{"formula": "Cs2TlAg3Cl6", "sg": "P4/mmm", "xc": "r2SCAN+rVV10", "energy above hull [meV/atom]": 83, "cohesive energy [eV/atom]": 3.02, "density [g/cm³]": 4.29, "formation energy with spin-orbit coupling [eV/atom]": -1.228}
{"formula": "monoclinic SrLaCuGaO5", "sg": "No. 8", "xc": "r2SCAN", "net magnetic moment [μB/atom]": 0.00}
{"formula": "AuSeO3", "sg": "P-1", "case": "at 300 K", "xc": "r2SCAN+rVV10", "lattice thermal conductivity within one 100 nm grain (a) [W/(m K)]": 3.8, "lattice thermal conductivity within one 100 nm grain (b) [W/(m K)]": 1.3, "lattice thermal conductivity within one 100 nm grain (c) [W/(m K)]": 2.7}
{"formula": "hexagonal CsRb2As", "sg": "No. 194", "xc": "r2SCAN+rVV10 shifted to the HSE06 gap", "calculated onset above band gap [eV]": 0.21, "onset of direct absorption at 10 per μm [eV]": 1.50, "direct absorption at 589 nm [per μm]": 12, "efficiency of an ideal solar cell 0.5 μm thick by direct absorption [%]": 5.8}
{"formula": "trigonal Al2VF9", "sg": "No. 164", "xc": "r2SCAN+U", "field gradient Vzz (Al) [×10²¹ V/m²]": 0.079, "field gradient's asymmetry (Al)": 0.12, "quadrupole coupling size (Al) [MHz]": 0.281, "highest NQR line (Al) [MHz]": 0.084, "field gradient Vzz (V) [×10²¹ V/m²]": 8.42, "field gradient's asymmetry (V)": 0.16}
{"formula": "rhombohedral Bi3O3S", "sg": "No. 148", "xc": "r2SCAN+SOC", "remark": "The undoped crystal's own electrons and holes change the coefficient by 10 μV/K or more up to 10²¹ per cm³ at 300 K, up to 10²¹ at 600 K and up to 10²¹ at 900 K, and the second set's often at heavier doping and lower temperature too. Those values hang on the overlap, and on giving electrons and holes the same relaxation time. r2SCAN can close a real gap. HSE06 gives these bands no gap", "undoped Seebeck coefficient with scattering by density of states (300 K) [μV/K]": -21, "undoped Seebeck coefficient with scattering by density of states (600 K) [μV/K]": -5, "undoped Seebeck coefficient with scattering by density of states (900 K) [μV/K]": 5}
{"formula": "hexagonal BaAuGe", "sg": "No. 194", "xc": "r2SCAN", "electrons per atom (filled shells, Ba 5p)": 6.0, "band centre from the Fermi level (filled shells, Ba 5p) [eV]": -13.48, "electrons per atom (filled shells, Au 5d)": 9.7, "band centre from the Fermi level (filled shells, Au 5d) [eV]": -4.60, "electrons per atom (filled shells, Ge 4s)": 1.7, "band centre from the Fermi level (filled shells, Ge 4s) [eV]": -8.00}
{"formula": "RbHoO2(0001) (R-3m) covered by Ta2GaC(0001) (P6_3/mmc)", "xc": "r2SCAN+rVV10", "remark": "this method failed a lab check: work of separation", "work of separation [J/m²]": 0.50}
{"formula": "LuNiSiN", "sg": "P4/nmm", "xc": "PBEsol+DMFT", "largest lasting moment of a d shell in the paramagnet [μB]": 0.057, "largest instantaneous moment of a d shell [μB]": 0.974, "mass enhancement of the quasiparticles": 1.121}
{"formula": "CoSF", "sg": "P2/m", "xc": "r2SCAN", "shear modulus [GPa]": 51.5, "Young's modulus [GPa]": 131, "Poisson ratio": 0.27, "density [g/cm³]": 4.54, "hydrostatic bulk modulus [GPa]": 94.2, "universal anisotropy index": 0.57}
{"formula": "orthorhombic Ca2ZrO4", "sg": "No. 55", "case": "calcium-site vacancy, at the chemical potential limit most favorable to the defect", "xc": "r2SCAN with HSE06 band edges", "remark": "further charges may be stable", "formation energy with Fermi level in mid gap [eV]": 0.60}
{"formula": "Sc3MgAl12", "sg": "P4/mmm", "xc": "r2SCAN", "nearest neighbours (Al–Al) [Å]": 2.89, "nearest neighbours (Mg–Al) [Å]": 2.89, "nearest neighbours (Sc–Al) [Å]": 2.89}
{"formula": "cubic ZrTaCo4", "sg": "No. 216", "case": "neutral cobalt-site vacancy, calculated in a cell of 24 atoms", "xc": "r2SCAN", "density of states within about 0.4 eV of the Fermi level [states/eV per atom]": 1.063, "spin polarisation near the Fermi level [%]": -10.49, "net spin moment of the cell [μB]": 17.09, "largest spin moment on one atom [μB]": 1.519}
{"formula": "orthorhombic BaSiN2", "sg": "No. 64", "case": "substitutional iron impurity at the silicon site, at the chemical potential limit most favorable to the defect", "xc": "r2SCAN with HSE06 band edges", "formation energy with Fermi level in mid gap [eV]": 0.95}
{"formula": "Ce2OCl3", "sg": "C2/m", "xc": "r2SCAN+U", "net magnetic moment [μB/atom]": 0.00}
{"formula": "a-La0.5Nb0.5O2", "xc": "r2SCAN+rVV10", "remark": "a learned potential made the glass; this method failed its lab check; its conductivities tend to be low", "Allen-Feldman thermal conductivity (600 K) [W/(m K)]": 0.801}
{"formula": "trigonal NaLiSiB3", "sg": "No. 164", "xc": "r2SCAN", "bulk modulus [GPa]": 53}
{"formula": "rhombohedral Hf6O", "sg": "No. 148", "xc": "r2SCAN", "mean phonon frequency (Hf) [cm-1]": 121, "mean phonon frequency (O) [cm-1]": 403}
{"formula": "ZnO(10-10) (P6_3mc) covered by LaNi2(100) (Fd-3m)", "xc": "r2SCAN+rVV10", "shortest distance across [Å]": 2.24}
{"formula": "Cu2ZnSiSe4", "sg": "I-4", "xc": "r2SCAN", "remark": "signs depend on the cell's orientation", "piezoelectric strain coefficient (d14) [pC/N]": -1.4, "piezoelectric strain coefficient (d15) [pC/N]": 0.0, "piezoelectric strain coefficient (d31) [pC/N]": -0.7, "piezoelectric strain coefficient (d36) [pC/N]": -0.2}
{"formula": "monoclinic Sr2LuRuO6", "sg": "No. 14", "xc": "r2SCAN", "highest phonon frequency [cm-1]": 765, "mean phonon frequency [cm-1]": 305, "Debye temperature of the mean phonon frequency [K]": 585, "widest phonon gap [cm-1]": 103, "zero point energy [meV/atom]": 56.7, "isochoric specific heat at 298 K [J/(g K)]": 0.370}
{"formula": "orthorhombic YOF", "sg": "No. 70", "case": "electrons in the conduction band", "xc": "HSE06+SOC", "Seebeck coefficient at 300 K (doping 1e+18 per cm³) [μV/K]": -415, "Seebeck coefficient at 300 K (doping 1e+19 per cm³) [μV/K]": -224, "Seebeck coefficient at 300 K (doping 1e+20 per cm³) [μV/K]": -75}
{"formula": "Ba2CuO3", "sg": "Immm", "xc": "r2SCAN", "highest phonon frequency [cm-1]": 536, "highest longitudinal phonon frequency at gamma [cm-1]": 536, "mean phonon frequency [cm-1]": 227, "Debye temperature of the mean phonon frequency [K]": 436, "widest phonon gap [cm-1]": 0, "zero point energy [meV/atom]": 42.3}
{"formula": "Mg3MoN4", "sg": "Pmn21", "case": "temperature: 300", "xc": "Boltzmann equation in PET-MAD, on a structure that the potential relaxed and DFT didn't", "mean lattice thermal conductivity at 300 K by the Boltzmann equation in a learned potential [W/(m K)]": 36.63, "lattice thermal conductivity in its best direction at 300 K by the Boltzmann equation in a learned potential [W/(m K)]": 40.11, "lattice thermal conductivity in its worst direction at 300 K by the Boltzmann equation in a learned potential [W/(m K)]": 30.56, "ratio of the best direction's lattice thermal conductivity to the worst's at 300 K by the Boltzmann equation in a learned potential": 1.31, "mean lattice thermal conductivity with one isotope of each element at 300 K by the Boltzmann equation in a learned potential [W/(m K)]": 39.38, "mean width of the phonons, as a share of their frequency, at 300 K by the Boltzmann equation in a learned potential [%]": 0.70}
{"formula": "tetragonal YC2", "sg": "I4/mmm", "experimental value": "a = 3.677, c = 6.188 Å (diffraction), density 4.53 g/cm³ (tetragonal)", "xc": "r2SCAN", "lattice constant a [Å]": 3.676, "lattice constant c [Å]": 6.184, "density [g/cm³]": 4.487, "mean distance to the nearest neighbour [Å]": 1.677, "shortest distance from C to its first shell of neighbours [Å]": 1.293, "longest distance from C to its first shell of neighbours [Å]": 1.293}
{"formula": "tetragonal Sr2MnSbO6", "sg": "No. 87", "xc": "r2SCAN+U with the gap of HSE06, with independent particles", "film's extinction coefficient k at 365 nm": 0.41, "film's refractive index n at 365 nm": 1.98}
{"formula": "beta-Li3N", "sg": "No. 194", "xc": "r2SCAN shifted to the HSE06 gap", "calculated onset above band gap [eV]": 1.06, "onset of direct absorption at 10 per μm [eV]": 3.67, "direct absorption at 589 nm [per μm]": 0.00, "efficiency of an ideal solar cell 0.5 μm thick by direct absorption [%]": 1.3}
{"formula": "trigonal Sc3TeCl7", "sg": "No. 156", "xc": "r2SCAN+rVV10", "calculated band gap [eV]": 2.46}
{"formula": "C14H8N6Ni2", "sg": "C2/c", "xc": "r2SCAN+rVV10", "elastic constant (C11) [GPa]": 48.9, "elastic constant (C12) [GPa]": 19.3, "elastic constant (C13) [GPa]": 23.2, "elastic constant (C22) [GPa]": 40.7, "elastic constant (C23) [GPa]": 18.4, "elastic constant (C33) [GPa]": 29.1}
{"formula": "monoclinic ZnMnSi2O6", "sg": "No. 15", "xc": "HSE06", "electronic permittivity": 2.92, "refractive index": 1.71, "birefringence": 0.044, "reflectance below the gap": 0.069, "electronic polarisability [Å³ per formula unit]": 10.8}
{"formula": "K4ZnO3", "sg": "Cc", "xc": "r2SCAN", "volume [Å³/atom]": 20.4}
{"formula": "ZnAlPS", "sg": "R3m", "case": "compare: mixture", "xc": "RPBE against the same mixture relaxed again", "energy in RPBE above the mixture of its competing phases [meV per atom]": -8}